Q: What does SevenNet-0 (machine-learned potential) give for tetragonal TaCoNiAl (P4mm) (remark: without LO-TO splitting)?
A: The highest-frequency Γ mode without LO–TO splitting is 280 1/cm.

Q: What does PET-OMAD-S (machine-learned potential) give for γ-MoC (P-6m2) (at 2.5 GPa) (remark: without LO-TO splitting)?
A: The highest-frequency Γ mode without LO–TO splitting is 597 1/cm.

Task: estimate the DFT-PBEsol result for rhombohedral VMoC (R3m) (remark: without LO-TO splitting).
Answer: highest-frequency Γ mode without LO–TO splitting 697 1/cm

Q: What does DFT-r2SCAN give for rhombohedral Tl2Bi2TeSe3 (R3m) (remark: without LO-TO splitting)?
A: The highest-frequency Γ mode without LO–TO splitting is 157 1/cm.

Task: estimate the DFT-PBEsol result for trigonal TaHf2C3 (P-3m1) (remark: without LO-TO splitting).
Answer: highest-frequency Γ mode without LO–TO splitting 660 1/cm

Q: What does rev-vdW-DF2 give for L12 TiPd3 (remark: without LO-TO splitting)?
A: The highest-frequency Γ mode without LO–TO splitting is 218 1/cm.

Task: estimate the DFT-PBEsol result for HfSiS (P4/nmm) (remark: without LO-TO splitting).
Answer: highest-frequency Γ mode without LO–TO splitting 380 1/cm

Task: estimate the r2SCAN+rVV10 result for cubic potassium antimony hexafluoride (Ia-3) (remark: without LO-TO splitting).
Answer: highest-frequency Γ mode without LO–TO splitting 660 1/cm

Task: estimate the DFT-r2SCAN result for orthorhombic TlCuTe (Pnma) (remark: without LO-TO splitting).
Answer: highest-frequency Γ mode without LO–TO splitting 192 1/cm

Task: estimate the PET-MAD-S 1.6 (machine-learned potential) result for cubic WRu2In (Fm-3m) (remark: without LO-TO splitting).
Answer: highest-frequency Γ mode without LO–TO splitting 203 1/cm

Task: estimate the DFT-PBE result for cubic nickel disilicide (Fm-3m) (remark: without LO-TO splitting).
Answer: highest-frequency Γ mode without LO–TO splitting 312 1/cm

Task: estimate the DFT-PBEsol result for tetragonal Mo2GeSi3 (P4mm) (remark: without LO-TO splitting).
Answer: highest-frequency Γ mode without LO–TO splitting 425 1/cm

Task: estimate the DFT-r2SCAN result for triclinic Rb12Zr6AsF33 (P1) (remark: without LO-TO splitting).
Answer: highest-frequency Γ mode without LO–TO splitting 582 1/cm

In the lab, AgCN (R3m) shows a highest zone-centre phonon of 2164 cm⁻¹ (powder, infrared spectroscopy).
Q: What does DFT-r2SCAN give for rhombohedral silver(I) cyanide (R3m) (remark: without LO-TO splitting)?
A: The highest-frequency Γ mode without LO–TO splitting is 2218 1/cm.

Q: What does DFT-PBEsol give for Heusler ZrAu2In (Fm-3m) (remark: without LO-TO splitting)?
A: The highest-frequency Γ mode without LO–TO splitting is 136 1/cm.

Q: What does r2SCAN+rVV10 give for hexagonal RbLiBeF4 (P6_3) (remark: without LO-TO splitting)?
A: The highest-frequency Γ mode without LO–TO splitting is 862 1/cm.

In the lab, NaNO3 (R-3c) shows a highest zone-centre phonon of 1384 cm⁻¹ (powder, film, micro-Raman).
Task: estimate the DFT-r2SCAN result for hexagonal nitrate of soda (P-62c) (remark: without LO-TO splitting).
Answer: highest-frequency Γ mode without LO–TO splitting 1409 1/cm

Q: What does PET-OMat-S (machine-learned potential) give for IrPtSi2 (P4/mmm) (remark: without LO-TO splitting)?
A: The highest-frequency Γ mode without LO–TO splitting is 353 1/cm.

When ZnTe (F-43m) is measured, the highest zone-centre phonon is 176.8 cm⁻¹ (inelastic neutron scattering at room temperature).
Q: What does PET-OMAD-S (machine-learned potential) give for zinc telluride (remark: without LO-TO splitting)?
A: The highest-frequency Γ mode without LO–TO splitting is 184 1/cm.

Task: estimate the PET-OMAD-S (machine-learned potential) result for hexagonal TaGa2 (P6/mmm) (remark: without LO-TO splitting).
Answer: highest-frequency Γ mode without LO–TO splitting 223 1/cm